Crystal & Symmetry & System & experimental value & Functional & Remark & Result \\
\hline
CaMg2Cu2Sn2 & R-3m & - & - & r²SCAN & - & average QTAIM atomic volume of Ca 15.4 Å^3; average QTAIM atomic volume of Mg 7.0 Å^3; average QTAIM atomic volume of Cu 21.8 Å^3; average QTAIM atomic volume of Sn 38.1 Å^3 \\
CaRuGa & P4/nmm & - & - & r²SCAN & - & size of the Ru NMR quadrupolar coupling C_Q 107 MHz; highest nuclear quadrupole resonance frequency of ruthenium 32.1 MHz; V_zz(Ga) 8.92 ×10²¹ V/m²; η of the EFG at Ga 0.00; size of the Ga NMR quadrupolar coupling C_Q 36.9 MHz; highest nuclear quadrupole resonance frequency of gallium 18.4 MHz \\
MnSiTe3 & R-3 & - & - & r2SCAN+rVV10 & - & manganese 3d density of states at the Fermi energy per eV per manganese atom 0.29; silicon 3p density of states at the Fermi energy per eV per silicon atom 0.062; tellurium 5s density of states at the Fermi energy per eV per tellurium atom 0.007; tellurium 5p density of states at the Fermi energy per eV per tellurium atom 0.48 \\
FrSn5Cl11 & C2/m & Mössbauer hyperfine parameters of 119Sn & - & r2SCAN+rVV10 & - & mean isomer shift δ with respect to CaSnO3 or SnO2 4.12 mm/s \\
NiCuPb2 & P-3m1 & - & - & r²SCAN & - & softest optical mode frequency at q = 0 (negative if unstable) 86.80 cm^-1 \\
FeVTe4 & C2/m & - & - & r2SCAN+rVV10 & - & exfoliation energy (E_exf) 22.9 meV Å⁻²; E_exf 92 meV per atom; monolayer DOS at E_F 0.57 per eV per atom; work function W of the 2D sheet 4.96 eV; single-layer total magnetization 3.88 μB per formula unit \\
TlPO3 & P21/c & holes & - & r2SCAN+SOC & - & thermoelectric power at 300 K and a carrier density of 1e+18 cm⁻³ 714 μV K⁻¹; thermoelectric power at 300 K and a carrier density of 1e+19 cm⁻³ 516 μV K⁻¹; thermoelectric power at 300 K and a carrier density of 1e+20 cm⁻³ 322 μV K⁻¹; thermoelectric power at 300 K and a carrier density of 1e+21 cm⁻³ 150 μV K⁻¹ \\
LaMgIn4O8 & R3m & - & - & r²SCAN & - & average QTAIM atomic volume of La 21.3 Å^3; average QTAIM atomic volume of Mg 5.0 Å^3; average QTAIM atomic volume of In 13.8 Å^3; average QTAIM atomic volume of O 14.7 Å^3 \\
Ga2Te2S & Imm2 & - & - & r2SCAN+rVV10 & - & volume 28.3 Å^3/atom \\
RbCeCoSe3 & Cmcm & - & - & r2SCAN+rVV10 & - & heat of formation -1.43 eV per atom \\
KCuO & I4/mmm & - & volume = 19.82 Å³/atom (diffraction) & r²SCAN & - & volume 19.5 Å^3/atom \\
O'-form phosphorus(V) oxide & - & native oxygen interstitial (O(i)) & - & r2SCAN+rVV10 with HSE06 band edges & - & ZPL of the conduction-band-to-defect transition (initial charge state -1) 4.00 eV; lattice relaxation energy for electron capture by the -1 charge state 3.29 eV \\
AgAu15In4 & P4/mmm & - & - & r²SCAN & - & bare Drude plasma energy 7.55 eV; lowest of the three principal unscreened plasma energies 7.04 eV; LSPR quality factor −ε′/ε″ (λ = 633 nm) 1.7; solar-weighted absorptance of an optically thick sample 21 %; fraction of daylight transmitted by a 10-nm-thick film 39 %; hyperbolic window width 0.00 eV \\
RaLa4Si3O13 & P63 & - & - & r²SCAN & - & shear modulus G 51 GPa; E-modulus 133 GPa \\
KCoP3O9 & P-6c2 & - & - & r2SCAN+U & - & in-plane (ab) hole effective mass 44 mₑ \\
Sr3AlTi2O9 & P-3m1 & - & - & r²SCAN & - & average interband dielectric loss factor ε″ over the 800–2500 nm band 0.66 \\
Sn2(SO4)3 & R-3 & - & - & r2SCAN+rVV10 & - & calculated lowest direct bandgap including spin-orbit interaction 3.61 eV \\
a-Si15.9Ca14.7B11.3O47N11 & - & - & - & r2SCAN+rVV10 & a learned potential made the glass & P-wave velocity V_P 6.13 km s⁻¹; transverse sound speed c_T 3.21 km s⁻¹ \\
K2I3Cl & P-1 & - & - & PET-OMAD-S (machine-learned potential) & doubtful: the cell and its end members may not have kept one structure & KCl2–KI2 mixing energy (C2/m endmembers as reference) 16.12 meV per atom \\
MgCdZn2S4 & Cm & - & - & r²SCAN & - & m_e* 0.21 mₑ \\
TlSbSeS & P-1 & - & - & r2SCAN+rVV10 shifted to the HSE06 gap & - & calculated absorption onset relative to the band gap 0.42 eV; photon energy at which the direct absorption coefficient reaches 10 μm⁻¹ 2.13 eV; 589 nm absorption coefficient due to k-conserving transitions 9.2 per μm; ideal PCE at 0.5 μm absorber thickness (direct transitions only) 21.9 % \\
Zr3SbN & Cmcm & - & - & r²SCAN & - & shear modulus G 72.0 GPa; E-modulus 186 GPa; Poisson ratio (ν) 0.29; mass density 7.46 g/cm3; bulk modulus 147 GPa; A^U 0.63 \\
GdSbTe3 & R3m & - & - & r2SCAN+rVV10 & - & V_zz(Gd) -0.04 ×10²¹ V/m²; η of the EFG at Gd 0.39; size of the Gd NMR quadrupolar coupling C_Q 1.24 MHz; highest nuclear quadrupole resonance frequency of gadolinium 0.635 MHz; V_zz(Sb) -1.28 ×10²¹ V/m²; η of the EFG at Sb 0.02 \\
Sr2MnPt4Ga3 & P-4m2 & - & - & r²SCAN & - & mass density 10.3 g/cm3 \\